Simulation summary

| compound | symmetry | case | functional | remark | result | measured |
|---|---|---|---|---|---|---|
| TiVPt2 | P4/mmm, no. 123 | - | r2SCAN | - | field gradient Vzz (Ti) -0.69 ×10²¹ V/m²; field gradient's asymmetry (Ti) 0.32; quadrupole coupling size (Ti) 4.11 MHz; highest NQR line (Ti) 0.872 MHz; field gradient Vzz (V) -1.97 ×10²¹ V/m²; field gradient's asymmetry (V) 0.02 | - |
| ZnNiO(AsO4) | Pnma, no. 62 | - | r²SCAN+U | - | electron effective mass 0.80 electron masses | - |
| sulfur dioxide | P21, no. 4 | P = 6 GPa | HSE06+D3 | - | lattice constant a 3.587 Å; lattice constant b 4.080 Å; lattice constant c 5.764 Å; density 2.571 g/cm³; mean distance to the nearest neighbour 1.424 Å; shortest distance from O to its first shell of neighbours 1.423 Å | SO2 (phase not stated) at ambient pressure: density = 1.928 g/cm³ (82 K) |
| y-yttrium disilicate | - | electron carriers | HSE06+SOC | - | highest power factor over relaxation time (300 K) 3.2 ×10¹⁰ W/(m K² s); highest power factor over relaxation time (600 K) 8.6 ×10¹⁰ W/(m K² s); highest power factor over relaxation time (900 K) 15 ×10¹⁰ W/(m K² s) | - |
| TiNiGe | P3m1 | - | r2SCAN | - | bulk modulus 159 GPa | - |
| InSb2S4F | C2/m, no. 12 | - | r²SCAN+SOC | - | undoped Seebeck coefficient (900 K) -467 μV/K | - |
| iridium disulfide | P-3m1, no. 164 | - | r²SCAN, from the Fermi surface | - | mean plasma frequency 4.20 eV | - |
| Ca2MgPd3Ge4 | P-4m2, no. 115 | - | r2SCAN | - | quadrupole coupling size (Mg) 0.632 MHz; highest NQR line (Mg) 0.189 MHz | - |
| Rb2Pb2(CO3)3 | I213 | - | r2SCAN | - | electrons per atom (filled shells, Rb 4p) 6.0; band centre from the valence band top (filled shells, Rb 4p) -10.00 eV; electrons per atom (filled shells, Pb 6s) 1.9; band centre from the valence band top (filled shells, Pb 6s) -5.47 eV; electrons per atom (filled shells, Pb 6p) 0.9; band centre from the valence band top (filled shells, Pb 6p) -4.02 eV | - |
| Mg2AsN3 | Cmc21, no. 36 | - | r2SCAN | signs depend on the cell's orientation | second-harmonic coefficient (d31) -2.43 pm/V; second-harmonic coefficient (d32) -1.76 pm/V; second-harmonic coefficient (d33) 1.35 pm/V | - |
| K2Mg3SiAs4 | C222, no. 21 | - | r²SCAN+rVV10 shifted to the HSE06 gap | - | refractive index at long wavelengths 2.65; electronic permittivity 7.03; refractive index at 589 nm 3.13; birefringence at long wavelengths 0.094; birefringence at 589 nm 0.030; onset of direct absorption at 1 per μm 2.16 eV | - |
| Hf2Nb2CN3 | P2/m, no. 10 | neutral N on the C site, calculated in a cell of 32 atoms | HSE06 | - | density of states within about 0.4 eV of the Fermi level 0.320 states/eV per atom | - |
| hexagonal MoS2 (0001)/orthorhombic perovskite BaTiO3 (100) interface | - | - | r²SCAN+rVV10 | - | work of separation 0.529 J/m²; shortest distance across 2.81 Å; interface dipole -0.270 eV | - |
| LaNiBN | P4/nmm, no. 129 | - | r2SCAN | - | field gradient Vzz (La) 0.72 ×10²¹ V/m²; field gradient's asymmetry (La) 0.00; quadrupole coupling size (La) 3.61 MHz; highest NQR line (La) 0.774 MHz; field gradient Vzz (Ni) 3.67 ×10²¹ V/m²; field gradient's asymmetry (Ni) 0.00 | - |
| CuHgF5 | P-1, no. 2 | neutral Hg on the Cu site, 28-atom cell, chemical potentials of the pure elements | r2SCAN | doubtful: it includes the strain energy of another functional's geometry | formation energy 2.22 eV | - |
| ZnMg3SeTe3 | Pmm2, no. 25 | - | r2SCAN | - | formation energy -0.99 eV per atom | - |
| MnP-type tungsten phosphide | - | - | HSE06 | - | formation energy -0.42 eV per atom | - |
| Fe2VGa | Fm-3m, no. 225 | - | r2SCAN | - | volume 12.2 Å³ per atom | - |
| TiMoPd6 | Pmm2, no. 25 | neutral Pd monovacancy (site 3 of 4), calculated in a cell of 32 atoms | HSE06 | - | density of states within about 0.4 eV of the Fermi level 0.498 states/eV per atom | - |
| HfGe2 | Cmcm | -1.5% biaxial strain in the (001) plane | HISS | - | volume 17.2 Å³ per atom | unstrained HfGe2 (Cmcm): volume = 18.03 Å³/atom (diffraction) |
| amorphous Zn0.55Sn0.45O1.45 | - | - | r²SCAN+rVV10 | a learned potential made the glass; this method failed its lab check; its conductivities tend to be low | Allen-Feldman thermal conductivity (600 K) 0.921 W/(m K) | - |
| CsGaH3 | P-1, no. 2 | - | r2SCAN | - | volume 19.9 Å³ per atom | - |
| Mg4SnSe6 | Cc, no. 9 | H at an interstitial site, at the chemical potential limit most favorable to the defect | r²SCAN+rVV10 with HSE06 band edges | - | formation energy with Fermi level in mid gap 1.28 eV | - |
| CaRu2S4O2 | C2, no. 5 | - | PBEsol | - | density 4.581 g/cm³; mean distance to the nearest neighbour 2.148 Å; lattice constant a 5.978 Å; lattice constant b 10.01 Å; lattice constant c 4.888 Å; β of the conventional cell 93.83 ° | - |
| NiTi2O2(PO4)2 | P21/c, no. 14 | evaluated at temperature T = 600 K | r²SCAN+U | - | frequency below which heat is carried (50%) 76 cm-1; frequency below which heat is carried (90%) 331 cm-1 | - |
| β-MoTe2 (001) on a NaHoS2 (0001) substrate | - | - | r²SCAN+rVV10 with HSE06 band edges | this method failed a lab check: a barrier's change between two metals on one substrate; 4f levels left out | electron barrier 2.83 eV; hole barrier 0.281 eV | - |
| HfMoP | P-62m, no. 189 | - | r2SCAN | - | highest phonon frequency 451 cm-1; mean phonon frequency 226 cm-1; Debye temperature of the mean phonon frequency 434 K; widest phonon gap 25 cm-1; zero point energy 42.1 meV/atom; isochoric specific heat at 298 K 0.219 J/(g K) | - |
| C2H18MnN2O12S2 | P-1, no. 2 | - | r²SCAN+U+rVV10 | - | other spins edge below the valence band top 1.27 eV; other spins edge above the conduction band bottom 0.14 eV | - |
| A15 Nb3Au | - | (111) in-plane biaxial strain of +3%, no out-of-plane cell relaxation | PBEsol | - | density of states within about 0.2 eV of the Fermi level 1.508 states/eV per atom; energy relative to the unstrained cell 36.90 meV/atom; mean in-plane stress, positive in tension 11.19 GPa | - |
| LiAgAl2Te4 | I-4, no. 82 | - | HSE06+D3 | - | formation energy -0.59 eV per atom | - |
| diamond cubic silicon | Fd-3m, no. 227 | Si self-interstitial next to a substitutional Pt impurity | HSE06 | Pt_Si–Si_i(+1) has rearranged away from the named sites; Pt_Si–Si_i(0) has rearranged away from the named sites | transition level above valence band (+1/0) 0.04 eV; transition level below conduction band (+1/0) 1.11 eV | - |
| La3BeCrS7 | P63 | - | r2SCAN | - | largest spin moment within a sphere 2.66 μB; mean spin splitting in the top 1 eV of filled states 0.011 eV; mean spin splitting in the bottom 1 eV of empty states 0.009 eV; best other order less best altermagnet 0.1 meV per magnetic atom | - |